PBEsol+DMFT predicts that NiPd₂ (I4/mmm) has a γ of 32.64 mJ/(mol K²).
r²SCAN predicts that rhombohedral AlNdO₃ has a vibrational contribution to the entropy at 50 K of 5.0 J/(mol K), a vibrational contribution to the entropy at 100 K of 20.0 J/(mol K), a vibrational contribution to the entropy at 200 K of 55.0 J/(mol K), a vibrational contribution to the entropy at 298 K of 87.0 J/(mol K), a vibrational contribution to the entropy at 600 K of 160.5 J/(mol K) and a vibrational contribution to the entropy at 1000 K of 221.0 J/(mol K). In the lab, it shows a standard entropy of 99.3 J/(mol K) (298.15 K, adiabatic calorimetry).
r²SCAN gives RhPdAgSn (F-43m) an energy above the convex hull of 45 meV atom⁻¹, a cohesion energy of 4.22 eV/atom, a total density of states (TDOS) at E_F of 0.57 per eV per atom, a band value of the electronic specific heat coefficient of 5.36 mJ/(mol K²), a mass per unit volume of 11.12 g/cm³ and a formation energy with SOC of -0.299 eV/atom.
r²SCAN gives AuMg₅Y₆ (Cmmm) an energy above the convex hull of 34 meV atom⁻¹, a cohesion energy of 3.29 eV/atom, a total density of states (TDOS) at E_F of 0.83 per eV per atom, a band value of the electronic specific heat coefficient of 23.4 mJ/(mol K²), a mass per unit volume of 4.41 g/cm³ and a formation energy with SOC of -0.237 eV/atom.
r2SCAN+U+rVV10 gives MnAg₂TlBr₆ (R3) an energy above the convex hull of 60 meV atom⁻¹, a total density of states (TDOS) at E_F of 0.49 per eV per atom, a band value of the electronic specific heat coefficient of 11.7 mJ/(mol K²), a mass per unit volume of 5.61 g/cm³ and a formation energy with SOC of -0.694 eV/atom.
r²SCAN predicts that Ta₂Mg₃O₈ (Cmce) has a vibrational contribution to the entropy at 50 K of 13 J/(mol K), a vibrational contribution to the entropy at 100 K of 52 J/(mol K), a vibrational contribution to the entropy at 200 K of 148 J/(mol K), a vibrational contribution to the entropy at 298 K of 233 J/(mol K), a vibrational contribution to the entropy at 600 K of 422 J/(mol K) and a vibrational contribution to the entropy at 1000 K of 580 J/(mol K).
r²SCAN predicts that Tb₂CuS₂O₁₂H₄ (P2₁/c) has a vibrational contribution to the entropy at 50 K of 25 J/(mol K), a vibrational contribution to the entropy at 100 K of 90 J/(mol K), a vibrational contribution to the entropy at 200 K of 223 J/(mol K), a vibrational contribution to the entropy at 298 K of 336 J/(mol K), a vibrational contribution to the entropy at 600 K of 598 J/(mol K) and a vibrational contribution to the entropy at 1000 K of 827 J/(mol K).
PBEsol+DMFT predicts that Mn₄HfAs₂ (P4₂/mnm) has a γ of 36.176 mJ/(mol K²).
r²SCAN gives Zn₉Pt₄Ba (I4/mcm) an energy above the convex hull of 0.0 meV atom⁻¹, a cohesion energy of 3.26 eV/atom, a total density of states (TDOS) at E_F of 0.41 per eV per atom, a band value of the electronic specific heat coefficient of 13.4 mJ/(mol K²), a mass per unit volume of 10.84 g/cm³ and a formation energy with SOC of -0.524 eV/atom.
PBEsol+DMFT gives Sn₄AuCo₂ (R3̄m) (under 2.5 GPa) a γ of 10.031 mJ/(mol K²).
r2SCAN+rVV10 gives alpha-Mg3Bi2 (P-3m1) a vibrational contribution to the entropy at 50 K of 38.0 J/(mol K), a vibrational contribution to the entropy at 100 K of 87.0 J/(mol K), a vibrational contribution to the entropy at 200 K of 158.5 J/(mol K), a vibrational contribution to the entropy at 298 K of 205.0 J/(mol K), a vibrational contribution to the entropy at 600 K of 290.0 J/(mol K) and a vibrational contribution to the entropy at 1000 K of 353.5 J/(mol K). As measured, it has a standard entropy of 191.9 J/(mol K) (298 K).
r²SCAN gives GaCrMoC (P6̄m2) an energy above the convex hull of 10 meV atom⁻¹, a cohesion energy of 5.02 eV/atom, a total density of states (TDOS) at E_F of 0.37 per eV per atom, a band value of the electronic specific heat coefficient of 3.48 mJ/(mol K²) and a mass per unit volume of 7.62 g/cm³.
r2SCAN+rVV10 predicts that amorphous Si79Ca21 oxynitride with 36% N (remark: a learned potential made the glass) has a S_vib(300 K) of 1.67 k_B per atom and a zero point energy E_ZP of 99.1 meV atom⁻¹.
r²SCAN predicts that La5Al2 (Ibam) has an energy above the convex hull of 42 meV atom⁻¹, a cohesion energy of 4.08 eV/atom, a total density of states (TDOS) at E_F of 1.06 per eV per atom, a band value of the electronic specific heat coefficient of 17.43 mJ/(mol K²) and a mass per unit volume of 5.64 g/cm³.
r²SCAN predicts that AlInZn₃O₆ (R3m) has a vibrational contribution to the entropy at 50 K of 13 J/(mol K), a vibrational contribution to the entropy at 100 K of 50 J/(mol K), a vibrational contribution to the entropy at 200 K of 133 J/(mol K), a vibrational contribution to the entropy at 298 K of 208 J/(mol K), a vibrational contribution to the entropy at 600 K of 373 J/(mol K) and a vibrational contribution to the entropy at 1000 K of 506 J/(mol K).
r²SCAN gives Ni₅TiGe (P4/mmm) an energy above the convex hull of 64 meV atom⁻¹, a cohesion energy of 4.87 eV/atom, a total density of states (TDOS) at E_F of 0.20 per eV per atom, a band value of the electronic specific heat coefficient of 3.29 mJ/(mol K²) and a mass per unit volume of 8.09 g/cm³.
r2SCAN+rVV10 gives Sc₄GeBiTe₂ (P2/m) an energy above the convex hull of 24 meV atom⁻¹, a cohesion energy of 4.71 eV/atom, a total density of states (TDOS) at E_F of 0.33 per eV per atom, a band value of the electronic specific heat coefficient of 6.16 mJ/(mol K²), a mass per unit volume of 6.05 g/cm³ and a formation energy with SOC of -1.146 eV/atom.
r2SCAN+rVV10 predicts that SnMnCu₂Te₂Se₂ (C2) has a vibrational contribution to the entropy at 50 K of 54.4 J/(mol K), a vibrational contribution to the entropy at 100 K of 133.6 J/(mol K), a vibrational contribution to the entropy at 200 K of 249.6 J/(mol K), a vibrational contribution to the entropy at 298 K of 324.8 J/(mol K), a vibrational contribution to the entropy at 600 K of 460.8 J/(mol K) and a vibrational contribution to the entropy at 1000 K of 562.4 J/(mol K).
r2SCAN+rVV10 predicts that Ga₂BaSe₄ (Cccm) has a vibrational contribution to the entropy at 50 K of 42.7 J/(mol K), a vibrational contribution to the entropy at 100 K of 109.2 J/(mol K), a vibrational contribution to the entropy at 200 K of 207.2 J/(mol K), a vibrational contribution to the entropy at 298 K of 272.3 J/(mol K), a vibrational contribution to the entropy at 600 K of 391.3 J/(mol K) and a vibrational contribution to the entropy at 1000 K of 479.5 J/(mol K).
r²SCAN predicts that SnPt₃Pd₆ (P2₁/m) has an energy above the convex hull of 47 meV atom⁻¹, a cohesion energy of 4.67 eV/atom, a total density of states (TDOS) at E_F of 1.16 per eV per atom, a band value of the electronic specific heat coefficient of 27.3 mJ/(mol K²), a mass per unit volume of 14.39 g/cm³ and a formation energy with SOC of -0.180 eV/atom.
r²SCAN predicts that AgPt₂Ni (R3m) has an energy above the convex hull of 26 meV atom⁻¹, a cohesion energy of 4.80 eV/atom, a total density of states (TDOS) at E_F of 0.69 per eV per atom, a band value of the electronic specific heat coefficient of 6.52 mJ/(mol K²), a mass per unit volume of 15.61 g/cm³ and a formation energy with SOC of -0.067 eV/atom.
r²SCAN gives CoIr3 (I4/mmm) an energy above the convex hull of 3 meV atom⁻¹, a cohesion energy of 6.52 eV/atom, a total density of states (TDOS) at E_F of 0.73 per eV per atom, a band value of the electronic specific heat coefficient of 6.84 mJ/(mol K²), a mass per unit volume of 19.46 g/cm³ and a formation energy with SOC of 0.000 eV/atom.
r2SCAN+U predicts that VIn₂O₅ (Pna2₁) has a vibrational contribution to the entropy at 50 K of 9.6 J/(mol K), a vibrational contribution to the entropy at 100 K of 37.6 J/(mol K), a vibrational contribution to the entropy at 200 K of 101.6 J/(mol K), a vibrational contribution to the entropy at 298 K of 157.6 J/(mol K), a vibrational contribution to the entropy at 600 K of 278.4 J/(mol K) and a vibrational contribution to the entropy at 1000 K of 375.2 J/(mol K).
r²SCAN predicts that V4C2SbAs (P-6m2) has an energy above the convex hull of 84 meV atom⁻¹, a cohesion energy of 5.40 eV/atom, a total density of states (TDOS) at E_F of 0.40 per eV per atom, a band value of the electronic specific heat coefficient of 7.60 mJ/(mol K²), a mass per unit volume of 6.95 g/cm³ and a formation energy with SOC of -0.487 eV/atom.